We ran r²SCAN on CaLa2Ir9 (space group R-3m) and found that its volume is 18.3 Å³ per atom. We ran r²SCAN on wilkmanite (Ni3Se4) and found that its volume is 17.0 Å³ per atom. In the lab, it shows a volume of 16.79 Å³/atom (diffraction). We ran TPSS on AlBN2 (space group P3m1) and found that its volume is 8.3 Å³ per atom. We ran MS-B86bl on ZrGa2Al (space group P4/mmm) and found that its volume is 17.1 Å³ per atom. When Na3Y3MnS8 (space group R-3m) is calculated with r²SCAN, the volume is 23.1 Å³ per atom. We ran r²SCAN on Si3B11 (space group Cm) and found that its volume is 9.8 Å³ per atom. We ran vdW-DF-C09 on NaOsF6 (space group R-3m) and found that its volume is 13.3 Å³ per atom. We ran r2SCANh on BiCu15CdZn8Ge7S32 (space group P1) and found that its volume is 19.1 Å³ per atom. We ran GGA-PBEsol on CuPb5 (space group P4/mmm) and found that its volume is 26.7 Å³ per atom. When Cu2PbO2 (space group C2/c) is calculated with r2SCAN+rVV10, the volume is 14.6 Å³ per atom. In the lab, it shows a volume of 15.08 Å³/atom (diffraction). When ordered Zn0.5Hg0.5PbO3 (space group R3) is calculated with AM05, the volume is 13.4 Å³ per atom. When LiAlS2 (space group R3m) is calculated with r²SCAN, the volume is 17.2 Å³ per atom. We ran PET-OMAD-S (machine-learned potential) on Cs2KRbTe2Se4 (space group Cm) and found that its volume is 34.4 Å³ per atom. We ran r2SCAN+rVV10 on TlBeBr3 (space group C2/m) and found that its volume is 28.1 Å³ per atom. When CsNbNiSe3 (space group P21/m) is calculated with r2SCAN+rVV10, the volume is 24.9 Å³ per atom. When Ni2SiTe4 (space group P-3m1) is calculated with r2SCAN+rVV10, the volume is 21.9 Å³ per atom. We ran r²SCAN on YRu2Sb2 (space group I4/mmm) and found that its volume is 21.0 Å³ per atom. We ran r²SCAN on V4Mn2Ge3C3 (space group C2/c) and found that its volume is 11.8 Å³ per atom. We ran HSE on UO3 (space group Pm-3m) and found that its volume is 17.3 Å³ per atom. When it is measured, the volume is 18.06 Å³/atom (diffraction). We ran r²SCAN on SrMo2SnAs6 (space group P-1) and found that its volume is 21.9 Å³ per atom. We ran GGA-PBEsol on NaAg4Br5 (space group I4/mmm) ((001) in-plane biaxial strain of -0.8%) and found that its volume is 23.1 Å³ per atom. When Cd2Zn4S2TeSe3 (space group Cm) (-2% [001] uniaxial strain) is calculated with PET-OMAD-S+D3(BJ) (machine-learned potential), the volume is 23.1 Å³ per atom. When Nb3MoRu2 (space group Cmmm) is calculated with r²SCAN, the volume is 16.0 Å³ per atom. We ran r2SCAN+rVV10 on Tl3Mn2USe6 (space group C2/m) and found that its volume is 25.9 Å³ per atom. When ordered Hg0.5Zn0.5Te (space group R3m) is calculated with GGA-PBEsol, the volume is 31.1 Å³ per atom. When Ni7Zn4Te2 (space group P4mm) is calculated with r²SCAN, the volume is 13.7 Å³ per atom. We ran r2SCAN+U on Ag5Cu3F12 (space group P-62m) and found that its volume is 12.9 Å³ per atom. When YPd3Ga4 (space group P4/mmm) is calculated with HSE, the volume is 18.2 Å³ per atom. We ran EAM (force field) on Pd3CoPtNi7 (space group Pmm2) and found that its volume is 12.3 Å³ per atom. When a randomly mixed alloy of MoxRu1−xS2 (x = 0.75) (space group R3m) is calculated with r2SCAN+rVV10, the volume is 18.1 Å³ per atom. When Ba3Mg2Cu2As4 (space group P-3m1) is calculated with GGA-PBEsol, the volume is 25.1 Å³ per atom. We ran r²SCAN on DyMn2Si2 (space group I4/mmm) and found that its volume is 15.7 Å³ per atom.